Calculated properties

C2Gd4OSe in R-3m
functional: r²SCAN
remark: the magnetic order is undecided
net magnetic moment: 0.00 μB/atom

α-quartz BeF2
functional: r²SCAN
remark: doubtful
lattice constant a: 4.669 Å
lattice constant c: 5.135 Å
mean distance to the nearest neighbour: 1.546 Å
observed: a = 4.75, c = 5.188 Å (quartz type)

BaNbO6Ta in P3c1
functional: PBEsol, quasi-harmonic to first order
mean linear thermal expansion at 300 K by PBEsol: 4.9 10⁻⁶/K
mean linear thermal expansion from 300 to 1000 K by PBEsol: 5.9 10⁻⁶/K
mean Grüneisen parameter at 300 K by PBEsol: 0.58
thermal pressure coefficient at 300 K by PBEsol: 1.19 MPa/K

Na2O15W5 in I4mm, spin polarization neglected
functional: r²SCAN
density: 6.91 g/cm³
cohesive energy: 6.09 eV/atom
states at Fermi level: 0.106 per eV per atom

CrSe2Tl in P-3m1
functional: r²SCAN
formation energy: -0.72 eV/atom

C4Ge3Si in P3m1
functional: rev-vdW-DF2
volume: 16.6 Å³/atom

RbI2 in P-1
functional: r²SCAN
calculated least direct gap: 0.55 eV

AlH3 in R-3c
functional: GGA-PBE
volume: 8.6 Å³/atom
observed: AlH3 (Pnnm): volume = 9.52 Å³/atom (293 K, diffraction)

BrIPt2Te in Imm2
functional: r²SCAN+D4
volume: 28.6 Å³/atom

AlEuGdO4 in I4mm
functional: LDA
depth of absorption at 30.4 nm by TDDFT: 13.8 nm
depth of absorption at 58.4 nm by TDDFT: 8.8 nm
reflectance at 30.4 nm by TDDFT: 2.78 %
reflectance at 58.4 nm by TDDFT: 6.6 %

rocksalt PbTe in Fm-3m
functional: LDA
volume: 32.3 Å³/atom
observed: volume = 33.61 Å³/atom (298 K, diffraction)

CCdN2 in R-3m
functional: LDA
calculated smallest direct gap: 2.406 eV

GeSi3 in P3m1
functional: GGA-PBEsol
elastic constant C33: 201.2 GPa
elastic constant C44: 46.02 GPa
Poisson's ratio (Hill average): 0.225
Vickers hardness (empirical estimate): 8.904 GPa
longitudinal speed of sound in a polycrystal: 7.245 km/s
transverse speed of sound in a polycrystal: 4.318 km/s

KNbO6W in R3m
functional: r²SCAN
formation energy: -2.56 eV/atom

C14 Laves phase Re2Sc
functional: GGA-PBE
volume: 17.4 Å³/atom
observed: volume = 17.23 Å³/atom (diffraction)

B2 YZn in Pm-3m
functional: GGA-PBEsol
lattice constant a: 3.522 Å
density: 5.866 g/cm³
mean distance to the nearest neighbour: 3.050 Å
shortest distance from Y to its first shell of neighbours: 3.050 Å
longest distance from Y to its first shell of neighbours: 3.050 Å
observed: a = 3.577 Å (CsCl type, 298 K)

CuGe2Ir in Pnnm
functional: PET-MAD-S 1.6 (machine-learned potential)
lowest optical phonon at the zone centre (negative if imaginary): 63.03 cm⁻¹

MgNi3Si in Pm-3m
functional: GGA-PBEsol
lowest optical phonon at the zone centre (negative if imaginary): -157.6 cm⁻¹

Fe2Na3S4 in P-1
functional: r²SCAN
density: 2.57 g/cm³
cohesive energy: 3.72 eV/atom
observed: Fe2Na3S4 (Pnma): density = 2.71 g/cm³ (X-ray density, X-ray diffraction)

Ruddlesden-Popper Sr2TiO4 in I4/mmm, -2% biaxial strain in the (001) plane
functional: rigid-ion Morse (force field)
energy relative to the unstrained cell: 7.175 meV/atom
mean in-plane stress, positive in tension: -4.344 GPa

BiIO2Sr in Cmcm, temperature: 300
functional: Boltzmann equation in r²SCAN
mean lattice thermal conductivity in r2SCAN at 300 K: 3.23 W/(m K)
lattice thermal conductivity in its worst direction at 300 K by the Boltzmann equation in r2SCAN: 1.06 W/(m K)
ratio of the best direction's lattice thermal conductivity to the worst's at 300 K by the Boltzmann equation in r2SCAN: 4.85
mean width of the phonons, as a share of their frequency, at 300 K by the Boltzmann equation in r2SCAN: 2.2 %
share of the lattice thermal conductivity that is tunnelling between modes at 300 K by the Boltzmann equation in r2SCAN: 4 %

Cu3Sr6Y in P-3m1
functional: r²SCAN
net magnetic moment: 0.02 μB/atom

bct Sn in I4/mmm
functional: GGA-PBEsol
density: 7.457 g/cm³
mean distance to the nearest neighbour: 3.285 Å
lattice constant a: 3.495 Å
lattice constant c: 4.327 Å
mean distance from the Sn site to its 12 nearest neighbours: 3.355 Å
observed: a = 3.182, c = 5.831 Å (diffraction); Sn (I41/amd): density = 7304 kg/m³ (293 K)

NaTiCl4 in Fmmm
functional: r²SCAN
net magnetic moment: 0.00 μB/atom